{"formula": "Ba4ZrN4", "sg": "P-1", "case": "(-113) surface, ending in N (out of Ba2ZrN2) over Ba (out of BaN), N (out of BaN), Ba2ZrN (out of Ba2ZrN2) and BaN", "xc": "r2SCAN", "empty surface states below conduction bottom [eV]": 0.76, "tensile surface stress averaged over directions [N/m]": 0.9}
{"formula": "K2Cu3P4O12F4", "sg": "P21/c", "xc": "r2SCAN+U", "energy of formation [eV per atom]": -2.27}
{"formula": "LaNi2RhGa4", "sg": "R-3m", "xc": "r2SCAN", "width of hyperbolic range [eV]": 0.00, "mean interband ε2 from 800 to 2500 nm": 35}
{"formula": "Cs4CuAgP2", "sg": "C2/m", "xc": "r2SCAN+rVV10", "mean Bader basin volume (Cs) [Å³]": 36.0, "mean Bader basin volume (Cu) [Å³]": 22.2, "mean Bader basin volume (Ag) [Å³]": 27.7, "mean Bader basin volume (P) [Å³]": 34.4}
{"formula": "ScTi2SnC", "sg": "P4/mmm", "xc": "r2SCAN", "log moment slope with log volume": 5.33, "hydrostatic bulk modulus [GPa]": 124}
{"formula": "Ta4CuGa", "sg": "I422", "xc": "MACE-MPA-0 (machine-learned potential)", "energy of formation [eV per atom]": -0.10}
{"formula": "La2S3", "sg": "Fddd", "xc": "PBEsol", "density [g/cm³]": 4.035, "mean distance to the nearest neighbour [Å]": 2.836, "lattice constant a [Å]": 8.495, "lattice constant b [Å]": 11.68, "lattice constant c [Å]": 24.83, "mean distance from the La site to its 6 nearest neighbours [Å]": 2.874, "experimental value": "La2S3 (phase not stated): density 4.91 g/cm³ (given as specific gravity)"}
{"formula": "In4Ge4Si4AsP3", "sg": "Cm", "xc": "r2SCAN+rVV10", "static permittivity": 13.7}
{"formula": "SnP", "sg": "R3m", "xc": "r2SCAN+rVV10", "density [g/cm³]": 4.671, "mean distance to the nearest neighbour [Å]": 2.536, "lattice constant a [Å]": 3.921, "lattice constant c [Å]": 23.98, "mean distance from the Sn site to its 4 nearest neighbours [Å]": 2.615, "experimental value": "SnP (GeP type, tetragonal, I4mm): density 5.68 g/cm³ (high-pressure phase quenched to ambient, powder X-ray diffraction)"}
{"formula": "Cu2TeBr6", "sg": "R-3", "case": "-2.4% uniaxial strain along [1-100]", "xc": "M05", "theoretical band gap [eV]": 3.54}
{"formula": "La2Pd3PtAl2", "sg": "P3m1", "xc": "r2SCAN", "absorption of a small sphere in water (400 to 700 nm) [μm²/μm³]": 22, "absorption of a small sphere in water (700 to 1350 nm) [μm²/μm³]": 6.3}
{"formula": "In2S2Te", "sg": "I4_1md", "xc": "AM05", "volume [Å³ per atom]": 32.5}
{"formula": "Ti3O5(OH)2", "sg": "C2/m", "xc": "vdW-DF-cx", "theoretical least direct gap [eV]": 3.18, "experimental value": "Ti3O5(OH)2 (layered trititanate, C2/m): band gap 3.65 eV (nanostructure, UV-vis diffuse reflectance)"}
{"formula": "ordered Mg0.2Cd0.8Te", "sg": "I-4m2", "xc": "MGGAC", "mean electron mass [electron masses]": 0.17}
{"formula": "Na4NiGe4O6", "sg": "F-43m", "xc": "r2SCAN", "energy of formation [eV per atom]": -1.44}
{"formula": "MoO3", "sg": "Pc", "xc": "r2SCAN+rVV10 and r2SCAN", "electron Frohlich coupling": 2.48, "electron polaron binding [meV]": 178, "electron polaron mass [m_e]": 2.2, "hole Frohlich coupling": 3.80, "hole polaron binding [meV]": 278, "mean longitudinal polar phonon [meV]": 73}
{"formula": "TlNpH2Cl8", "sg": "P-1", "xc": "r2SCAN+rVV10", "hole mass (along [1−10]) [m_e]": 40}
{"formula": "SrCuAs(10-10) covered by tin(IV) fluoride (001)", "xc": "r2SCAN+rVV10", "work of separation [J/m²]": 1.37, "shortest distance across [Å]": 2.23, "interface dipole [eV]": 3.64}
{"formula": "Sc7BBr12", "sg": "R-3", "xc": "r2SCAN+rVV10", "mean Bader basin volume (Sc) [Å³]": 11.5, "mean Bader basin volume (B) [Å³]": 22.5, "mean Bader basin volume (Br) [Å³]": 33.2}
{"formula": "Ba2V3F12", "sg": "P-1", "xc": "r2SCAN+U", "elastic constant (C11) [GPa]": 84.1, "elastic constant (C12) [GPa]": 52.5, "elastic constant (C13) [GPa]": 38.8, "elastic constant (C22) [GPa]": 105, "elastic constant (C23) [GPa]": 46.2, "elastic constant (C33) [GPa]": 71.9}
{"formula": "Ni5PtAl2", "sg": "Pbam", "xc": "r2SCAN", "nearest neighbours (Ni–Al) [Å]": 2.47, "nearest neighbours (Ni–Ni) [Å]": 2.48, "nearest neighbours (Pt–Al) [Å]": 2.56}
{"formula": "Cs2Zn2O3", "sg": "C2/m", "xc": "r2SCAN", "quadrupole coupling size (Zn) [MHz]": 18.3, "highest NQR line (Zn) [MHz]": 5.41}
{"formula": "Sr2Pd7", "sg": "R-3m", "xc": "r2SCAN", "magnetisation [T]": 0.028, "spin polarisation at Fermi level [%]": 11}
{"formula": "RuRh6Pt", "sg": "P4/mmm", "xc": "r2SCAN", "bulk modulus [GPa]": 288}
{"formula": "KAuPaTe3", "sg": "Cmcm", "xc": "r2SCAN+rVV10", "sizes of spin moments (with spin-orbit coupling, Pa) [μB]": 0.98}
{"formula": "Ag5SF5", "sg": "C2/m", "xc": "r2SCAN", "states at the Fermi level [per eV per atom]": 0.43}
{"formula": "Ta3Mo(PO4)6", "sg": "R3", "xc": "r2SCAN+U", "elastic constant (C11) [GPa]": 132, "elastic constant (C12) [GPa]": 26.8, "elastic constant (C13) [GPa]": 47.3, "elastic constant (C33) [GPa]": 72.6, "elastic constant (C44) [GPa]": 56.9, "elastic constant (C14) [GPa]": -14.0}
{"formula": "Cu2SnP2", "sg": "P-3m1", "xc": "r2SCAN", "volume [Å³ per atom]": 16.7}
{"formula": "C18H12Cl2N2O4", "sg": "P-1", "xc": "r2SCAN+rVV10", "mean Bader charge (C) [e]": 0.32, "mean Bader charge (H) [e]": 0.20, "mean Bader charge (O) [e]": -1.22, "mean Bader charge (N) [e]": -1.35, "mean Bader charge (Cl) [e]": -0.29}
{"formula": "BiTaO4", "sg": "Pnna", "xc": "HSE06", "Young's modulus in HSE06 [GPa]": 128, "shear modulus in HSE06 [GPa]": 50, "bulk modulus in HSE06 [GPa]": 102, "acoustic impedance [MRayl]": 39.0}
{"formula": "zinc-blende GaAs", "sg": "F-43m", "case": "Mn_i center", "xc": "r2SCAN with HSE06 band edges", "remark": "further charges may be stable", "zero phonon line (hole capture at charge +1) [eV]": 1.05, "emission peak if radiative (hole capture at charge +1) [eV]": 0.55, "emission width at 300 K (hole capture at charge +1) [eV]": 0.38}
{"formula": "RbKLi2Se2", "sg": "P4mm", "case": "biaxial ε∥ = +1.5%, (110) plane", "xc": "r2SCAN+D3(BJ)", "volume [Å³ per atom]": 25.4}